Simulation summary

Compound, Space group, System, Theory, Remark, V/N [Å3/atom], measured
La9In3C2, P-3m1, -, r2SCAN+rVV10, -, 29.5, -
AlB2-type plutonium diboride, -, +1% uniaxial strain along [0001], DFT-r2SCAN, not the ground state, 11.9, unstrained PuB2 (P6/mmm): volume 11.57 Å³/atom (diffraction)